Computed values

| crystal | symmetry | method | remark | E_f [eV per atom] | lab value |
|---|---|---|---|---|---|
| scandium oxyiodide (ScOI) | Pmmn, no. 59 | r2SCAN+rVV10 | - | -2.81 | - |
| CrTeI | Pmmn, no. 59 | r2SCAN+rVV10 | - | -0.53 | - |
| La6In2N | Fm-3m, no. 225 | DFT-r2SCAN | - | -0.69 | - |
| LaSc3As4Te4 | Pm | vdW-DF3-opt2 | doubtful: it includes the strain energy of another functional's geometry | -1.08 | - |
| V2W | P-3m1, no. 164 | SevenNet-l3i5 (machine-learned potential) | - | -0.09 | - |
| Ge3P4 | P-43m, no. 215 | DFT-r2SCAN | - | 0.02 | - |
| TiWCu | P4/nmm, no. 129 | vdW-DF | doubtful: it includes the strain energy of another functional's geometry | -0.09 | - |
| MnCo2In | Fm-3m, no. 225 | RPA@PBEsol | doubtful: it includes the strain energy of another functional's geometry | 0.02 | - |
| SrAg2InGe | Imm2, no. 44 | DFT-r2SCAN | - | -0.36 | - |
| titanium nitride (TiN) | P63/mmc, no. 194 | DFT-r2SCAN | - | -1.83 | TiN (B1, Fm-3m): formation enthalpy = -337.9 kJ/mol (298.15 K) |
| ZrTiC | C2/m, no. 12 | DFT-r2SCAN | - | -0.70 | - |
| HfIrPdAl | F-43m | DFT-r2SCAN | - | -0.94 | - |
| Tl5GaCl8 | F-43m, no. 216 | r2SCAN+rVV10 | - | -1.23 | - |
| YAuTe2 | Cm, no. 8 | r2SCAN+rVV10 | - | -1.02 | - |
| KBiHgF6 | P-31c, no. 163 | DFT-r2SCAN | - | -2.31 | - |
| ThS2Br2 | C2/m, no. 12 | r2SCAN+rVV10 | - | -1.66 | - |
| La2MnRh2 | Immm, no. 71 | DFT-r2SCAN | - | -0.61 | - |
| scheelite strontium tungstate | I41/a, no. 88 | DFT-HSE06 | - | -2.69 | formation enthalpy = -1639 kJ/mol (298 K, Barin's thermochemical tables) |
| CaZrSb | P4/nmm | r2SCAN+rVV10 | - | -0.93 | - |
| ScGa3N4 | Pmn21, no. 31 | DFT-r2SCAN | - | -0.91 | - |
| TcCCl7 | Amm2, no. 38 | r2SCAN+rVV10 | - | -0.42 | - |
| NaYZnCl6 | P-31c, no. 163 | r2SCAN+rVV10 | - | -2.14 | - |
| chromium dioxide (CrO2) | Pnma, no. 62 | DFT-HSE06 | - | -1.85 | CrO2 (P42/mnm): formation enthalpy = -582 kJ/mol (298 K) |
| LaCeSe3 | Pnma, no. 62 | r2SCAN+rVV10 | - | -2.30 | - |